Calculated properties

In2Sn3S7 in P21/m | HSE06 + SOC | Seebeck coefficient S of the undoped material in its most conductive direction at 600 K -145 μV/K | Seebeck coefficient S of the undoped material in its most conductive direction at 900 K -64 μV/K | zero-doping Seebeck coefficient at 600 K in the third most conductive principal direction -602 μV/K | zero-doping Seebeck coefficient at 900 K in the third most conductive principal direction -409 μV/K
tellurium(VI) oxide in R-3c, Ru_{Te}, sublattice concentration 1/8 | DFT-HSE06 (remark: doubtful) | calculated largest energy gap near the Fermi level 1.140 eV [expt.: undoped TeO3 (R-3c): optical gap = 3.1 eV (at an unstated temperature, by diffuse reflectance)]